formula, symmetry, system, method, remark, result, measured
orthorhombic UTiO5, "Pbcm, No. 57", (101) surface plane, "HSE06, with the vacuum from r²SCAN+rVV10", -, surface ionisation energy by HSE06 7.48 eV; surface electron affinity by HSE06 at the most stable face 4.74 eV, -
trigonal TiMoRe, "P-3m1, No. 164", -, r²SCAN, -, share of sunlight that a flat surface absorbs 36 %; plasmonic quality −ε1/ε2 at 633 nm 0.00; reflectance at 633 nm 56 %; transmittance of daylight through a film 10 nm thick 17 %; contrast of the reflectance between polarisations at 633 nm 4 points; mean ε2 of the transitions between bands from 800 to 2500 nm 43.1, -
Pt7Au, Fm-3m, -, r²SCAN, -, volume 16 Å³/atom, -
rhombohedral HfSnN2, "R3m, No. 160", -, r²SCAN, -, volume 16 Å³/atom, -
zinc-blende CdTe, F-43m, +3% biaxial strain in the (111) plane, bond-order (force field), -, volume 35 Å³/atom, unstrained CdTe (F-43m): volume = 34.01 Å³/atom (diffraction)
MgMoSi2, P4/mmm, -, r²SCAN+rVV10, -, net magnetic moment 0.0 μB/atom, -
CsNaTiO3, Cmcm, -, r²SCAN+rVV10, -, density 4.50 g/cm³; energy above competing phases -11 meV/atom; cohesive energy 5.26 eV/atom, -
AlB2-type NbB2, -, -, GGA-PBEsol, -, elastic constant C33 466.4 GPa; elastic constant C44 236.2 GPa; highest zone-centre vibration of the computed cell 815.3 cm⁻¹; Poisson's ratio (Hill average) 0.208; longitudinal speed of sound in a polycrystal 9.249 km/s; transverse speed of sound in a polycrystal 5.616 km/s, -
Ge2CO2, I-4m2, -0.8% biaxial strain in the (001) plane, PBE+D3(BJ), -, calculated smallest direct gap 1.477 eV, -
hexagonal Bi2Ti2PoS4, "P-6m2, No. 187", -, r²SCAN+D4, -, density 6.51 g/cm³; energy above competing phases 99 meV/atom; states at Fermi level 0.39 per eV per atom, -
monoclinic Li3TcO5, "Pc, No. 7", -, HSE06, -, calculated band gap 3.0 eV, -
cubic Mg4Ag3Au, "Im-3m, No. 229", -, PET-OMAD-S (machine-learned potential), -, formation energy -0.3 eV/atom, -
monoclinic TlCl3, "C2/m, No. 12", -, DD-RSH-CAM with spin-orbit coupling, -, calculated band gap 4.7 eV, -
wurtzite MgTe, "P63mc, No. 186", uniaxial strain ∥ [1-100]: +3%, LDA, -, volume 33 Å³/atom, unstrained MgTe (P63mc): volume = 33.00 Å³/atom (diffraction)
RuMoBr6, Pmm2, -, r²SCAN+U+rVV10, -, density 5.01 g/cm³; energy above competing phases 31 meV/atom, -
cubic SrIr2, "Fd-3m, No. 227", -, r²SCAN+SOC, -, volume 19 Å³/atom, -
trigonal Al2NP, "P3m1, No. 156", "neutral N_{P} defect, 36-atom supercell", B3LYP, -, calculated widest gap near the Fermi level 1.026 eV; calculated gap between filled and empty levels 1.026 eV, -
orthorhombic NaAlPoTe, "I212121, No. 24", -, HSEsol, -, volume 34 Å³/atom, -
orthorhombic ThWB4, "Cmmm, No. 65", -, r²SCAN, -, volume 11 Å³/atom, -
LiFeTiO4, Cm, -, r²SCAN+U, the magnetic order is undecided, net magnetic moment 0.4 μB/atom, "LiFeTiO4 (spinel, Fd-3m): saturation moment per atom = 0.02 μB (quenched from 1000 °C)"
NiAs-type SnCu, P63/mmc, -2.4% biaxial strain in the (0001) plane, SevenNet-l3i5 (machine-learned potential), -, volume 19 Å³/atom, unstrained SnCu (P63/mmc): volume = 19.33 Å³/atom (diffraction)
hexagonal Ru3RhB6, "P-6m2, No. 187", -, time-dependent LDA, -, main peak of electron energy loss by TDDFT 27.7 eV, -
trigonal HgNb2CTe2, "P-3m1, No. 164", -, r²SCAN, -, density 8.10 g/cm³; energy above competing phases 17 meV/atom; cohesive energy 4.73 eV/atom; states at Fermi level 0.18 per eV per atom, -
tetragonal Ti2HfCN2, "I4mm, No. 107", -, SevenNet-l3i5 (machine-learned potential), -, formation energy -1.5 eV/atom, -
rocksalt MgS, "Fm-3m, No. 225", uniaxial strain ∥ [110]: +3%, HSE06@PBE, -, calculated band gap 3.6 eV, -
CaC2-type YC2, -, "-3% [001] uniaxial strain, lateral dimensions fixed", GGA-PBEsol, -, "resistivity times mean free path, ρλ (in the basal plane) 11.81 10⁻¹⁶ Ω m²; resistivity times mean free path, ρλ (along c) 7.754 10⁻¹⁶ Ω m²; energy relative to the unstrained cell 21.28 meV/atom; uniaxial stress, positive in tension -18.11 GPa", -
tetragonal TaMnCo2Sb2, "I-42d, No. 122", -, GGA-PBE, -, net magnetic moment 0.7 μB/atom, -
cubic HfNiGe, "F-43m, No. 216", keeping the HfNiSn lattice, LDA, -, largest spin moment on one atom 0.000 μB, -
hexagonal V2FeBe3, "P63/mmc, No. 194", -, r²SCAN, -, volume 10 Å³/atom, -
MgSiF6, R-3, -, G0W0 with the Bethe-Salpeter equation (from r²SCAN), -, calculated optical gap by G0W0 and the Bethe-Salpeter equation 11.86 eV; energy of the lowest direct exciton by G0W0 and the Bethe-Salpeter equation 11.86 eV; calculated binding energy of the exciton that the optical gap counts 1.84 eV, -
hexagonal BaGa12O19, "P63mc, No. 186", -, r²SCAN, -, volume 10 Å³/atom, -
cubic CoFeCr4S8, "F-43m, No. 216", -, r²SCAN, -, volume 17 Å³/atom, -